formula  space group  theory  bulk modulus K [GPa]  experiment
Nb2CuAl3  R-3m  N12  163  -
HfTiAs2Te2  Imm2  r²SCAN  86  -
BaNi2F6  #62  r²SCAN+U  77  -
Cu2Ag6In  #71  SevenNet-l3i5 (machine-learned potential)  91  -
orthorhombic cesium lead bromide  -  r²SCAN+rVV10  19  bulk modulus = 17.5 GPa (orthorhombic perovskite, 300 K, high-pressure synchrotron powder XRD)
BeCdHgSe3  #8  PET-OMAD-S+D3(BJ) (machine-learned potential)  62  -
Hf2Ni3CuAl2  P3m1  r²SCAN  163  -
AgHgAsS3  Cc  r²SCAN+rVV10  41  -